DFT results

* zincite (zinc oxide), Ga$_{\mathrm{Zn}}$–S$_{\mathrm{O}}$ center: PBE0 E$_b$ (positive = bound) for (Ga$_{\mathrm{Zn}}$-S$_{\mathrm{O}}$)$^{+1}$ from Ga$_{\mathrm{Zn}}^{+1}$ + S$_{\mathrm{O}}^{0}$ -0.18 eV
* orthorhombic Zr$_2$Cu$_3$Zn$_9$ (Cmcm, orthorhombic): r2SCAN meta-GGA closest Cu–Zn contact distance 2.41 Å, closest Zr–Zn contact distance 2.89 Å
* tetragonal MgPd$_7$As$_2$Te$_2$ (I4/mmm, tetragonal): r2SCAN meta-GGA ρ × λ (worst axis) 27.5 ×10⁻¹⁶ Ω m²
* tetragonal AgGaGeO$_4$ (I$\bar{4}$, tetragonal): r2SCAN meta-GGA largest electro-optic tensor element r$_{ij}$ 1.27 pm/V, largest product of the cubed refractive index and the Pockels coefficient 7.91 pm/V, maximum electro-optic figure of merit n³r/ε (ε along the field) 0.92 pm/V
* MgHfN2 (R-3m), at 2.5 GPa: DFT (PBEsol) V/N 10.9 Å³/atom
* rhombohedral MoNi$_3$ (R$\bar{3}$m, rhombohedral): DFT (PBEsol) V/N 11.8 Å³/atom [experiment: MoNi3 (Pmmn): volume = 11.90 Å³/atom (diffraction)]
* tetragonal NbV$_2$Pt (P4$_2$/mmc, tetragonal): r2SCAN meta-GGA reflectance (λ = 450 nm) 62 %, reflectance (λ = 550 nm) 64 %, reflectance (λ = 633 nm) 64 %, reflectance (λ = 650 nm) 65 %
* monoclinic Pb$_3$Bi$_2$O$_8$ (C2/m, monoclinic): r2SCAN meta-GGA n-type DOS effective mass 1.1 m₀, conduction band effective density of states N$_c$ at room temperature 2.8e+19 cm^-3, E$_{CB2}$ − E$_{CB1}$ 0.84 eV, hole effective mass m$_h$* 2.4 m₀, density of states effective mass of holes 5.3 m₀, valence-band effective DOS at room temperature 3.1e+20 cm^-3
* orthorhombic BiCuS (Pnma, orthorhombic): HSE06 hybrid DFT calculated min. direct gap 0.36 eV, calculated SOC-corrected band gap 0.00 eV
* PdPt3Al8 (Pm-3m): SCAN+rVV10 formation energy -1.07 eV per atom
* Ca3Ni2O7 (Cmc21): r²SCAN+U V/N 10.9 Å³/atom
* orthorhombic Zr$_4$Ga$_3$Ge (Pmm2, orthorhombic): r2SCAN meta-GGA mean interband ε″ (800–2500 nm) 21
* Eu4Cl9 (C2/c): HSE06 hybrid DFT calculated E$_g$ (one spin channel) 6.85 eV
* BiGa2AlO6 (C2/c): r2SCAN meta-GGA electron effective mass along the b axis 0.79 m₀, electron effective mass m$_e$* along the c direction 1.0 m₀, conduction-band effective mass along the bc-plane normal 4.7 m₀
* BaPtBi (C2/m): r²SCAN+rVV10 free-carrier plasma energy without interband screening 3.17 eV, minimum unscreened plasma energy over polarizations 0.94 eV, lowest plasmon energy ħω_pl 10.57 eV, solar absorptance at zero transmittance 55 %, visible transmittance T$_{vis}$ at a film thickness of 10 nm 38 %, energy width ΔE of the hyperbolic window 0.53 eV
* monoclinic In$_2$Ga$_2$P$_2$SbAs (P2, monoclinic): DFT (PBEsol) lowest optical-branch frequency at the BZ center (negative for an imaginary mode) 51.60 cm^-1
* monoclinic calcium pyrophosphate (C2/m, monoclinic): BEEF-vdW lowest optical-branch frequency at the BZ center (negative for an imaginary mode) 75.66 cm^-1
* monoclinic Ca$_2$MoF$_8$ (C2/m, monoclinic): r²SCAN+U average Bader charge of Ca 1.70 e, average Bader charge of Mo 2.65 e, average Bader charge of F -0.76 e
* Ca2BiNbO6 (Cmc21), at 300 K: r2SCAN meta-GGA 50% quantile of the κ$_L$-weighted phonon frequency distribution 43 cm^-1, 90% quantile of the κ$_L$-weighted phonon frequency distribution 353 cm^-1
* orthorhombic Ti$_6$ZnIn$_5$ (Cmmm, orthorhombic): r2SCAN meta-GGA magnetic ordering (Curie) temperature 206 K, mean-field estimate of the ordering temperature 345 K, magnon bandwidth 469 meV
* tetragonal Ca$_2$CoNi$_3$P$_4$ (P$\bar{4}$m2, tetragonal), neutral Ca$_{\mathrm{Co}}$, 40-atom cell: HSE06 hybrid DFT maximum local spin moment 1.802 μB
* tetragonal SrCa$_2$MgRh (P4/mmm, tetragonal): r2SCAN meta-GGA free-carrier plasma energy without interband screening 3.68 eV, minimum unscreened plasma energy over polarizations 3.22 eV, lowest plasmon energy ħω_pl 4.96 eV, energy width of the transparent range above the plasmon 0.00 eV, plasmonic quality factor −ε$_1$/ε$_2$ at 633 nm 0.37, solar absorptance at zero transmittance 42 %
* triclinic BaRh$_2$(P$_2$O$_7$)$_2$ (P$\bar{1}$, triclinic): r2SCAN meta-GGA B/G 1.24, P-wave velocity V$_P$ 5.72 km/s, v$_t$ 3.57 km/s, average speed of sound 3.93 km/s, T$_{Debye}$ 495 K, minimal lattice thermal conductivity (k$_{min}$) 1.3 W/m·K
* orthorhombic DyPN$_2$ (Pmmn, orthorhombic): r²SCAN shifted to the HSE06 gap (remark: 4f levels left out) calculated absorption threshold measured from the band-gap energy 1.29 eV, lowest photon energy with direct absorption coefficient α$_{dir}$ ≥ 10 μm⁻¹ 3.07 eV, α$_{dir}$(589 nm) 0.00 per μm, theoretical maximum power conversion efficiency of a 0.5 μm thick solar cell from direct absorption 2.3 %
* cubic Pd (100) grown on orthorhombic Bi$_2$TeO$_6$ (010): r²SCAN+rVV10 (remark: this method failed a lab check: work of separation) separation work 1.66 J/m2
* Fe13O15 (P-1): r²SCAN+U single-crystal elastic constant C11 249 GPa, single-crystal elastic constant C12 110 GPa, single-crystal elastic constant C13 109 GPa, single-crystal elastic constant C22 241 GPa, single-crystal elastic constant C23 111 GPa, single-crystal elastic constant C33 245 GPa
* tetragonal Ca$_2$Mg$_5$P$_3$N$_2$ (I4/mmm, tetragonal): r2SCAN meta-GGA average Bader charge of Ca 1.43 e, average Bader charge of Mg 1.67 e, average Bader charge of P -2.15 e, average Bader charge of N -2.38 e
* tetragonal Rb$_2$KTcO$_4$ (I$\bar{4}$, tetragonal), (1 0 0) slab, 6.3 Å film: HSE06 hybrid DFT calculated smallest direct gap 1.988 eV
* sulvanite-type copper tantalum telluride, temperature: 600, bands: hse06, carriers: electrons, doping: 19: AMSET without the carriers' screening of phonons (r²SCAN's bands fitted to HSE06's, with spin-orbit coupling) ratio of POP to total scattering rate for electrons in the pristine crystal at T = 600 K 75 %, electron POP scattering rate at 600 K (undoped crystal) 24.8 per ps, AMSET n-type conductivity at 600 K for n = 10¹⁹ cm⁻³ 39 S/cm, AMSET thermopower at n = 10¹⁹ cm⁻³ and T = 600 K -517 uV/K
* hexagonal La$_3$Mg$_3$PdAu$_2$ (P$\bar{6}$2m, hexagonal): r2SCAN meta-GGA reflectance (λ = 450 nm) 53 %, reflectance (λ = 550 nm) 61 %, reflectance (λ = 633 nm) 61 %, reflectance (λ = 650 nm) 62 %
* orthorhombic Rb$_3$Ti$_3$O(PO$_4$)$_3$(P$_2$O$_7$) (Pca2$_1$, orthorhombic): B3LYP V/N 14.2 Å³/atom
* tetragonal ScPt$_9$Sn$_2$ (P4/mmm, tetragonal): r2SCAN meta-GGA wavelength of the reflectance dip 700 nm, dip reflectance 54 %